First-principles data

Crystal  Space group  Case  Method  Result  lab value
tin monoxide  No. 64  holes  HSE06 with spin–orbit coupling  thermopower at 900 K for a doping level of 1e+18 cm⁻³ 746 uV/K; thermopower at 900 K for a doping level of 1e+19 cm⁻³ 548 uV/K; thermopower at 900 K for a doping level of 1e+20 cm⁻³ 352 uV/K; thermopower at 900 K for a doping level of 1e+21 cm⁻³ 172 uV/K  -
Zn2InGaO5  P63/mmc  at 300 K  r²SCAN  lattice thermal conductivity along the a axis 27 W/(m K); lattice thermal conductivity along [010] 27 W/(m K); lattice thermal conductivity along the c axis 15 W/(m K)  -
actinium plutonium nitride Ac2PuN4  No. 139  -  r²SCAN  electronic density of states N(E_F) with SO coupling 0.44 per eV per atom  -
TlCsGeI4  No. 107  -  r2SCAN+rVV10  computed E_g^dir 0.93 eV; computed band gap including spin-orbit coupling 0.82 eV  -
A15 PtMo3  No. 223  under an applied pressure of 20 GPa  PBEsol  volume 14.3 Å3/atom  PtMo3 (Pm-3n) at ambient pressure: volume = 15.50 Å³/atom (diffraction)
BTO  No. 148  -  G0W0+BSE  E_b (lowest direct exciton) 1.023 eV; spectral position of the lowest-energy bright exciton 4.574 eV; n_BSE(589 nm) 2.196  BaTiO3 (P4mm): refractive index = 2.39 (single crystal, wavelength not explicitly stated)
Sr3AsN  No. 62  -  r2SCAN+rVV10  hole mass along the b-axis 0.82 m_0; effective hole mass parallel to a 0.90 m_0; c-axis hole effective mass 1.1 m_0  -
CaZnSn intermetallic  No. 186  -  r²SCAN  Fermi velocity v_F (rms) 0.54 ×10⁶ m/s; density of states at the Fermi level for both spins 0.08 per eV per atom; electron–phonon mass-enhancement parameter λ 0.09; transport EPC parameter 0.09; phonon energy at which the cumulative transport electron-phonon coupling reaches half its total 14 meV; ħω_ph at 50% of cumulative ρ(77 K) 12 meV  -